formula & method & unit-cell volume \\
\hline
PrVO4 (I41/amd, 24 atoms per cell, powder) & experiment & 350.5 Å³, or 14.60 Å³ per atom \\
K2EuGeSe5 (P21/c, 36 atoms per cell, 167 K, diffraction) & experiment & 1052 Å³, or 29.22 Å³ per atom \\
C12H16IN (P212121, Z = 4, 100 K, diffraction) & experiment & 1250 Å³, or 10.42 Å³ per atom \\
La (β, fcc A1, Fm-3m, 4 atoms per cell, phase stable at 330-864 C) & experiment & 149.7 Å³, or 37.43 Å³ per atom \\
PrNi5Sn (P63/mmc, Z = 4, 76 K, neutron powder diffraction) & experiment & 412.4 Å³, or 14.73 Å³ per atom \\
PrMo2Si2C (tetragonal CeCr2Si2C-type, P4/mmm, Z = 1) & experiment & 96.05 Å³, or 16.01 Å³ per atom \\
Ca(BH4)2 (P42/m, P42/m, Z = 2, powder, 480 K, X-ray and neutron diffraction) & experiment & 210.7 Å³, or 9.58 Å³ per atom \\
LuMnO3 (hexagonal, P63cm, Z = 6, powder, XRD Rietveld refinement) & experiment & 357.9 Å³, or 11.93 Å³ per atom \\
TiSi (Pnma, Z = 4, published cell of synthetic TiSi) & experiment & 119 Å³, or 14.87 Å³ per atom \\
Cs8ZrMo6O24 (C2/m, 78 atoms per cell, diffraction) & experiment & 1573 Å³, or 20.17 Å³ per atom \\
Mo2NCl7 (P-1, Z = 4, diffraction) & experiment & 1006 Å³, or 25.16 Å³ per atom \\
K3BiSe3 (P213, 28 atoms per cell, 100 K, diffraction) & experiment & 918.1 Å³, or 32.79 Å³ per atom \\
Ba10(MnO4)6F2 (apatite, P63/m, Z = 1) & experiment & 728.7 Å³, or 17.35 Å³ per atom \\
UAsSe (ZrSiS type, P4/nmm, Z = 2) & experiment & 132.2 Å³, or 22.03 Å³ per atom \\
Na3Hg2 (P42/mnm, Z = 4, 193 K, diffraction) & experiment & 551.5 Å³, or 27.57 Å³ per atom \\
K2Mo15S19 (R-3c, hexagonal axes, 216 atoms per cell, 293 K, diffraction) & experiment & 4292 Å³, or 19.87 Å³ per atom \\